Calculated properties

Heusler ScPt2Al, compare: mixture | PBEsol | volume in PBEsol: 15.77 Å³ per atom | formation energy in PBEsol: -1.114 eV per atom
La2TiO4S (Imm2) | r²SCAN | density: 4.85 g/cm³
LuYS3 (Imm2) | r²SCAN+rVV10, averaged at 300 K | mean hole mass: 0.58 mₑ
Cs3Au3Sb2 (R-3m) | HSE06 | calculated least direct gap: 1.84 eV
α-LaC2, at 12 GPa | PBE | calculated band gap: 0.00 eV [experiment: LaC2 (I4/mmm) at ambient pressure: band gap 0 eV (a metal, no gap)]
VZrTi2N4 (P4/mmm) | TPSS | calculated band gap: 0.00 eV
LuHgF3 (Pm-3m) | r²SCAN | density: 8.59 g/cm³ | energy above competing phases: 210 meV/atom | cohesive energy: 4.79 eV/atom
Na2LiAlF6 (Fm-3m) | r²SCAN+rVV10 | formation energy: -3.44 eV/atom
AgMnIO6 (P312) | r²SCAN+U | largest atomic moment: 2.72 μB | magnetisation: 0.31 T | lead of parallel spins over the best other order: 1 meV per magnetic atom
KAlSi2S6 (P1) | r²SCAN | density: 2.25 g/cm³ | energy above competing phases: -20 meV/atom | cohesive energy: 4.23 eV/atom
NaCl-type HoAs, -1.5% (110) biaxial strain | PET-OMat-S (machine-learned potential) (remark: not the ground state) | volume: 23.8 Å³/atom [experiment: unstrained HoAs (Fm-3m): volume 24.00 Å³/atom (diffraction)]
SbAl3As4 (P-43m) | PBEsol | density: 4.155 g/cm³ | mean distance to the nearest neighbour: 2.508 Å | lattice constant a: 5.856 Å | mean distance from the Sb site to its 4 nearest neighbours: 2.743 Å
Y3TiN4 (Pm-3m) | PBEsol (remark: doubtful) | density of states within about 0.4 eV of the Fermi level: 0.202 states/eV per atom
Ni3Y2S2 (R-3m) | MACE-MPA-0 (machine-learned potential) (remark: without LO-TO splitting) | highest zone-center phonon: 279 cm-1
MgCN2 (R-3m) | the Bethe-Salpeter equation (on r²SCAN's bands) | binding energy of the lowest singlet exciton by the Bethe-Salpeter equation: 1.929 eV | height of the lowest singlet exciton above the lowest triplet: 434.7 meV
WMoS3Te (Pm), isolated sheet, 1 layer thick | r²SCAN+D3(BJ) | cleavage energy: 0.45 J/m2